{"formula": "Ba2CaF8", "sg": "Cm", "xc": "r2SCAN", "Pugh's ductility index (B/G)": 2.25, "longitudinal wave velocity [km/s]": 4.38, "transverse acoustic velocity [km/s]": 2.31, "average speed of sound [km/s]": 2.59, "Debye characteristic temperature [K]": 310, "minimum lattice thermal conductivity κ_min [W m-1 K-1]": 0.81}
{"formula": "orthorhombic Ag2SO4(011) on a tetragonal Ga2AsP(100) [zincblende (110)] substrate", "xc": "r2SCAN+rVV10", "separation work [J/m2]": 1.39, "shortest interfacial contact distance [Å]": 1.98, "interface dipole potential [eV]": -0.66}
{"formula": "Sr5As2P6", "sg": "C2/m", "case": "holes", "xc": "r2SCAN + SOC", "remark": "The undoped crystal's own electrons and holes change the coefficient by 10 μV/K or more up to 10¹⁸ per cm³ at 900 K, and the second set's often at heavier doping and lower temperature too. Those values hang on the gap, and on giving electrons and holes the same relaxation time. r2SCAN usually makes a gap too narrow. HSE06 gives these bands a gap of 1.70 eV", "thermoelectric power (TEP) at 900 K with doping of 1e+18 per cubic centimetre [μV/K]": 701, "thermoelectric power (TEP) at 900 K with doping of 1e+19 per cubic centimetre [μV/K]": 519, "thermoelectric power (TEP) at 900 K with doping of 1e+20 per cubic centimetre [μV/K]": 324, "thermoelectric power (TEP) at 900 K with doping of 1e+21 per cubic centimetre [μV/K]": 148}
{"formula": "ScAgF4", "sg": "P4/mmm", "xc": "r2SCAN+D3(BJ)-ATM", "lowest zone-center optical phonon frequency (negative if imaginary) [cm⁻¹]": 90.05, "relative permittivity εr (electronic contribution, averaged over directions)": 2.879, "polarization-averaged long-wavelength refractive index": 1.697, "birefringence Δn (ne − no)": 0.013}
{"formula": "amorphous Ti0.5Zr0.5", "xc": "r2SCAN", "remark": "a learned potential made the glass", "mass density ρm [g/cm^3]": 5.68}
{"formula": "Y2MgVO6", "sg": "C2/m", "xc": "r2SCAN+U", "TMF [K]": 8.9, "Curie–Weiss temperature [K]": -7.7, "spin-wave bandwidth [meV]": 4.9, "speed of the fastest magnons [km/s]": 3.4}
{"formula": "CoNi8", "sg": "I4/mmm", "xc": "r2SCAN", "average vibrational frequency of the cobalt atoms [cm⁻¹]": 209, "average vibrational frequency of the nickel atoms [cm⁻¹]": 214}
{"formula": "Mg4ZnO5", "sg": "I4/mmm", "case": "pressurized to 12 GPa", "xc": "PBEsol", "lowest zone-center optical phonon frequency (negative if imaginary) [cm⁻¹]": 136.7, "mean κ_lat (T = 300 K) [W m-1 K-1]": 34.01, "in-plane (⊥ c) lattice thermal conductivity at room temperature [W m-1 K-1]": 38.44, "κl,avg (300 K, no isotope scattering) [W m-1 K-1]": 36.59}
{"formula": "CoIr5", "sg": "C2/m", "xc": "r2SCAN", "magnitude of the Co spin magnetic moment with spin-orbit coupling [μB]": 1.96}
{"formula": "K2NiF4-type SrLaCoO4", "sg": "I4mm", "xc": "r2SCAN+U", "remark": "without LO-TO splitting", "ω_max(Γ) [cm⁻¹]": 575}
{"formula": "SrBiS2F", "sg": "P4/nmm", "xc": "HSE06", "calculated energy band gap [eV]": 1.22, "measured": "band gap = 1.07 eV (tetragonal layered, powder, optical absorption)"}
{"formula": "Al2Te2ClBr", "sg": "Cm", "xc": "LDA", "remark": "doubtful: it includes the strain energy of another functional's geometry", "E_f [eV/atom]": -0.89}
{"formula": "Ba6Sr3Zn", "sg": "P2_1/m", "xc": "r2SCAN", "E_f [eV/atom]": 0.01}
{"formula": "Li2PO2N", "sg": "Cmc2_1", "xc": "HSE06", "calculated energy band gap [eV]": 7.58}
{"formula": "ZrFeCoGe2", "sg": "I-4m2", "xc": "r2SCAN", "ρλ along the worst axis [×10⁻¹⁶ Ω m²]": 22.5}
{"formula": "Rh6PtSn", "sg": "C2/m", "xc": "r2SCAN", "stiffness matrix element C46 [GPa]": 1.2}